Q: What does DFT (r2SCAN) give for aragonite-type lanthanum borate (T = 300 K)?
A: The lattice thermal conductivity within one 100 nm grain (a) is 2.9 W/(m K), the lattice thermal conductivity within one 100 nm grain (b) is 3.3 W/(m K) and the lattice thermal conductivity within one 100 nm grain (c) is 3.2 W/(m K).

Task: estimate the r2SCAN + spin-orbit coupling result for hole-type charge carriers in orthorhombic AlBa3Sb3 (space group Cmce, no. 64) (remark: The undoped crystal's own electrons and holes change the coefficient by 10 μV/K or more up to 10¹⁸ per cm³ at 600 K and up to 10¹⁹ at 900 K, and the second set's often at heavier doping and lower temperature too. Those values hang on the gap, and on giving electrons and holes the same relaxation time. r2SCAN usually makes a gap too narrow. HSE06 gives these bands a gap of 0.80 eV).
Answer: Seebeck coefficient at 300 K (doping 1e+18 per cm³) 492 μV/K, Seebeck coefficient at 300 K (doping 1e+19 per cm³) 303 μV/K, Seebeck coefficient at 300 K (doping 1e+20 per cm³) 156 μV/K and Seebeck coefficient at 300 K (doping 1e+21 per cm³) 40 μV/K

Task: estimate the DFT (r2SCAN) result for amorphous Zn31Sn28In24Si17 oxide (remark: a learned potential made the glass).
Answer: static dielectric constant 12.891

Task: estimate the DFT (r2SCAN) result for Cu3Au-type GeMn3.
Answer: elastic constant C12 82.42 GPa, elastic constant C44 103.8 GPa, largest spin moment on one atom 3.193 μB, Poisson's ratio (Hill average) 0.225, longitudinal speed of sound in a polycrystal 5.539 km/s and transverse speed of sound in a polycrystal 3.299 km/s
Measurements on GeMn3 (Pm-3m) find an ordered moment of 0.87 μB (powder, for Mn, saturation magnetisation per Mn).

Task: estimate the hybrid DFT (HSE06) result for Cs3Sb2Br6Cl3 (space group P-3m1).
Answer: calculated band gap 2.5 eV

Task: estimate the PET-OMAD-S (machine-learned potential) result for BaSrSn2N4 (space group I-4).
Answer: energy of formation -0.4 eV/atom

Q: What does DFT (r2SCAN) give for orthorhombic Pd4Si4Y3 (space group Immm, no. 71)?
A: The volume is 19 Å³/atom.

Q: What does hybrid DFT (HSE06) give for trigonal ordered K1.5Na0.5BeF4 (space group P-3m1, no. 164)?
A: The calculated band gap is 9.3 eV.

Task: estimate the r2SCAN+rVV10 result for C8H8OS2 (space group P21).
Answer: elastic constant (C44) 8.3 GPa, elastic constant (C55) 6.1 GPa, elastic constant (C66) 7.2 GPa, elastic constant (C15) -1.7 GPa, elastic constant (C25) 0.4 GPa and elastic constant (C35) -0.4 GPa

Task: estimate the DFT (r2SCAN) result for trigonal CrP2V (space group P-3m1, no. 164).
Answer: net moment 0.0 μB/atom

Q: What does r2SCAN with HSE06 band edges give for a S vacancy (V_S) in monoclinic CuLaSTe (space group P21/c, no. 14) (remark: further charges may be stable)?
A: The zero phonon line (hole capture at charge +1) is 0.55 eV, the relaxation energy (hole capture at charge +1) is 0.28 eV, the mean phonon energy (hole capture at charge +1) is 14 meV, the lower bound on the Huang Rhys factor (hole capture at charge +1) is 20.9 and the classical barrier to nonradiative capture (hole capture at charge +1) is 0.06 eV.

Q: What does DFT (r2SCAN) give for HfTiC (space group C2/m)?
A: The elastic constant (C11) is 237 GPa, the elastic constant (C12) is 45.4 GPa, the elastic constant (C13) is 71.3 GPa, the elastic constant (C22) is 318 GPa, the elastic constant (C23) is 86.3 GPa and the elastic constant (C33) is 301 GPa.